Simulation summary

monoclinic CH$_4$EuNaO$_7$P$_2$ (space group P2$_1$/c) was studied in r2SCAN+rVV10 shifted to the HSE06 gap, where its refractive index in the long-wavelength limit equals 1.69, its clamped-ion dielectric permittivity ε(∞) equals 2.85, its real refractive index (589 nm) equals 1.73, its long-wavelength birefringence equals 0.083, its refractive-index anisotropy at 589 nm equals 0.124 and its Abbe value equals 16.
glassy tantalum silicon hafnium oxide (Si/(Ta+Si+Hf) = 0.23, Hf/(Ta+Si+Hf) = 0.13) was studied in r2SCAN+rVV10 (remark: a learned potential made the glass), where its mass density ρ$_m$ equals 6.652 g/cm³, its tensile modulus equals 79.1 GPa, its ⟨CN_cation⟩ equals 5.29, its bond length (mean) equals 1.915 Å and its energy of formation from the elements equals -3.07 eV atom⁻¹.
Experimentally, unstrained FeB (Pnma) has an ordered moment of 1.1 μB (for Fe, 4 K, magnetisation) and a magnetic anisotropy constant of 0.4 MJ/m³ (an effective constant for the orthorhombic crystal, at room temperature). orthorhombic iron monoboride (space group Cmcm) (uniaxial strain ∥ [010]: +1.5%) was studied in LDA, where its N(E) within ~0.2 eV of E$_F$ equals 0.850 states/eV per atom, its average Fermi velocity equals 2.405 10⁵ m/s, its spin polarization near the Fermi level equals -54.29 %, its maximum local spin moment equals 1.146 μ_B, its magnetocrystalline anisotropy K per atom (K > 0 for an easy axis) equals 0.024 meV/atom and its MCA energy density (+ easy axis, − easy plane) equals 0.503 MJ/m³.
monoclinic ordered Zr$_{0.75}$Ti$_{0.25}$Si (space group Pm) was studied in MACE-MPA-0 (machine-learned potential), where its formation energy from the elements equals -0.88 eV atom⁻¹.
Within r2SCAN+rVV10, orthorhombic Fr$_2$AuAs (space group Cmcm) is found to have a conduction-band effective mass of 0.38 mₑ.
Within r²SCAN, tetragonal Ba$_2$Cu$_3$O$_2$Se$_2$ (space group I4/mmm) is found to have a Fermi-level density of states of 0.24 per eV per atom.
A neutral Se vacancy (site 1 of 4) in Ta2NbMoSe8 (space group P-6m2) (36-atom cell) was studied in rVV10, where its N(E) within ~0.4 eV of E$_F$ equals 0.656 states/eV per atom.
Within HSE06+SOC, electrons in Ag2BiO3 (space group Pnn2) is found to have a S at carrier concentration 1e+18 cm⁻³ and T = 600 K of -714 uV/K, a S at carrier concentration 1e+19 cm⁻³ and T = 600 K of -516 uV/K, a S at carrier concentration 1e+20 cm⁻³ and T = 600 K of -318 uV/K and a S at carrier concentration 1e+21 cm⁻³ and T = 600 K of -125 uV/K.